First-principles data

Task: estimate the r2SCAN result for LaScZn (P4/nmm).
Answer: energy above hull 29 meV/atom, cohesive energy 3.39 eV/atom, states at Fermi level 0.77 per eV per atom, unenhanced Sommerfeld coefficient 5.46 mJ/(mol K²) and density 5.26 g/cm³

Task: estimate the r2SCAN result for Ir3Zr5 (P6_3/mcm).
Answer: volume at 300 K 19.50 Å³/atom, density at 300 K 10.99 g/cm³, static bulk modulus 165 GPa, bulk modulus at 0 K 163 GPa, bulk modulus at 300 K 159 GPa and heat capacity at constant pressure at 300 K 201.6 J/(mol K)
When Ir3Zr5 (P6122) is measured, the volume is 20.09 Å³/atom (diffraction).

Q: What does PBEsol+DMFT give for the (110) surface of rutile VO2 (P42/mnm) (6.4 Å film)?
A: The electronic heat capacity coefficient γ is 25.791 mJ/(mol K²).

Task: estimate the PBEsol+DMFT result for RuCo2Ni (Cm) (+3% biaxial strain in the (010) plane).
Answer: electronic heat capacity coefficient γ 42.48 mJ/(mol K²)

Task: estimate the r2SCAN result for Pd6Pt5Zr (Immm).
Answer: energy above hull 43 meV/atom, cohesive energy 5.24 eV/atom, states at Fermi level 1.07 per eV per atom, unenhanced Sommerfeld coefficient 30.2 mJ/(mol K²), density 15.27 g/cm³ and formation energy with spin-orbit coupling -0.347 eV/atom

Task: estimate the r²SCAN+rVV10 result for non-crystalline Si–Al–O–N (38 at.% Si, 2.9 at.% Al, 16.5 at.% O and 42.6 at.% N) (remark: a learned potential made the glass).
Answer: vibrational entropy at 300 K 1.29 k_B per atom and zero-point energy 109 meV/atom

Q: What does r2SCAN give for O11SrTa4 (P6_322)?
A: The volume at 300 K is 13.22 Å³/atom, the density at 300 K is 7.75 g/cm³, the static bulk modulus is 187 GPa, the bulk modulus at 0 K is 184 GPa, the bulk modulus at 300 K is 183 GPa and the heat capacity at constant pressure at 300 K is 302 J/(mol K).
Experimentally, O11SrTa4 (P6322) has a volume of 13.05 Å³/atom (295 K, diffraction).

Q: What does r2SCAN give for Pd2RhY5 (Pbam)?
A: The energy above hull is 35 meV/atom, the cohesive energy is 4.97 eV/atom, the states at Fermi level is 0.76 per eV per atom, the unenhanced Sommerfeld coefficient is 14.40 mJ/(mol K²) and the density is 6.33 g/cm³.

Task: estimate the r2SCAN result for As2Pd2Sr (I4/mmm).
Answer: energy above hull 3 meV/atom, cohesive energy 3.98 eV/atom, states at Fermi level 0.37 per eV per atom, unenhanced Sommerfeld coefficient 4.40 mJ/(mol K²) and density 7.46 g/cm³

Q: What does r2SCAN give for GdTa7O19 (P-6c2)?
A: The volume at 300 K is 12.47 Å³/atom, the density at 300 K is 8.52 g/cm³, the static bulk modulus is 203 GPa, the bulk modulus at 0 K is 200 GPa, the bulk modulus at 300 K is 198 GPa and the heat capacity at constant pressure at 300 K is 510 J/(mol K).

Q: What does r2SCAN give for kalsilite AlKO4Si (P31c)?
A: The isochoric heat capacity (50 K) is 24.5 J/(mol K), the isochoric heat capacity (100 K) is 54.6 J/(mol K), the isochoric heat capacity (200 K) is 93.1 J/(mol K), the isochoric heat capacity (298 K) is 117.6 J/(mol K), the isochoric heat capacity (600 K) is 152.6 J/(mol K) and the isochoric heat capacity (1000 K) is 165.9 J/(mol K).
When AlKO4Si (kaliophilite) is measured, the heat capacity is 119.7 J/(mol K) (298 K).

Task: estimate the r2SCAN result for Co2GaSm6 (Immm).
Answer: states at Fermi level 0.65 per eV per atom, unenhanced Sommerfeld coefficient 13.86 mJ/(mol K²), density 7.78 g/cm³ and net moment without 4f moments 0.00 μB per formula unit

Q: What does r²SCAN+rVV10 give for La2CoGaBi (P4/mmm)?
A: The energy above hull is 128 meV/atom, the cohesive energy is 4.47 eV/atom, the states at Fermi level is 0.44 per eV per atom, the unenhanced Sommerfeld coefficient is 5.20 mJ/(mol K²), the density is 7.95 g/cm³ and the formation energy with spin-orbit coupling is -0.663 eV/atom.

Q: What does r²SCAN+rVV10 give for Cd4TeSeS2 (I-42m)?
A: The isochoric heat capacity (50 K) is 83.2 J/(mol K), the isochoric heat capacity (100 K) is 139.2 J/(mol K), the isochoric heat capacity (200 K) is 179.2 J/(mol K), the isochoric heat capacity (298 K) is 189.6 J/(mol K), the isochoric heat capacity (600 K) is 196.8 J/(mol K) and the isochoric heat capacity (1000 K) is 198.4 J/(mol K).

Task: estimate the PBEsol+DMFT result for Al2C2FeV3 (P3m1).
Answer: electronic heat capacity coefficient γ 43.216 mJ/(mol K²)

Task: estimate the PET-MAD, harmonic, on a structure that the potential relaxed and DFT didn't result for LaO6SnTa (P2_1/c).
Answer: ratio of the lowest phonon gap's upper edge to its lower (1 if there is no gap) by a learned potential 1.01, zero-point energy by a learned potential 63.4 meV per atom and vibrational entropy at 298 K by a learned potential 184.5 J/(mol K)

Task: estimate the r2SCAN result for Ca6N5V (P6_3/mcm).
Answer: isochoric heat capacity (50 K) 37 J/(mol K), isochoric heat capacity (100 K) 118 J/(mol K), isochoric heat capacity (200 K) 210 J/(mol K), isochoric heat capacity (298 K) 248 J/(mol K), isochoric heat capacity (600 K) 283 J/(mol K) and isochoric heat capacity (1000 K) 293 J/(mol K)

Task: estimate the r2SCAN result for Al4CuIr2 (R-3m).
Answer: energy above hull 20 meV/atom, cohesive energy 5.41 eV/atom, states at Fermi level 0.21 per eV per atom, unenhanced Sommerfeld coefficient 3.50 mJ/(mol K²), density 9.03 g/cm³ and formation energy with spin-orbit coupling -0.757 eV/atom

Q: What does r2SCAN give for O3Pb2 (P2_1/c)?
A: The isochoric heat capacity (50 K) is 33.0 J/(mol K), the isochoric heat capacity (100 K) is 60.0 J/(mol K), the isochoric heat capacity (200 K) is 92.5 J/(mol K), the isochoric heat capacity (298 K) is 107.0 J/(mol K), the isochoric heat capacity (600 K) is 119.5 J/(mol K) and the isochoric heat capacity (1000 K) is 123.0 J/(mol K).
Experimentally, it has a heat capacity of 107.6 J/(mol K) (298 K).

Q: What does r2SCAN give for InN3Sc2 (P-3m1)?
A: The entropy at 298.15 K is 109.20 J/(mol K).

Task: estimate the r2SCAN result for Ca2Ru3O8 (C2/m).
Answer: vibrational entropy (50 K) 13 J/(mol K), vibrational entropy (100 K) 53 J/(mol K), vibrational entropy (200 K) 150 J/(mol K), vibrational entropy (298 K) 239 J/(mol K), vibrational entropy (600 K) 434 J/(mol K) and vibrational entropy (1000 K) 592 J/(mol K)

Q: What does PBEsol+DMFT give for the (111) surface of IrMn3 (Pm-3m) (8.2 Å thick)?
A: The electronic heat capacity coefficient γ is 22.816 mJ/(mol K²).

Q: What does r2SCAN give for GeN2Zn (P2_1/c)?
A: The vibrational entropy (50 K) is 3.6 J/(mol K), the vibrational entropy (100 K) is 16.8 J/(mol K), the vibrational entropy (200 K) is 45.2 J/(mol K), the vibrational entropy (298 K) is 70.4 J/(mol K), the vibrational entropy (600 K) is 127.6 J/(mol K) and the vibrational entropy (1000 K) is 175.2 J/(mol K).

Task: estimate the r2SCAN result for Ag3Br2F6Sn (C2/m).
Answer: energy above hull 4 meV/atom, cohesive energy 3.28 eV/atom, states at Fermi level 0.39 per eV per atom, unenhanced Sommerfeld coefficient 11.0 mJ/(mol K²), density 5.53 g/cm³ and formation energy with spin-orbit coupling -1.625 eV/atom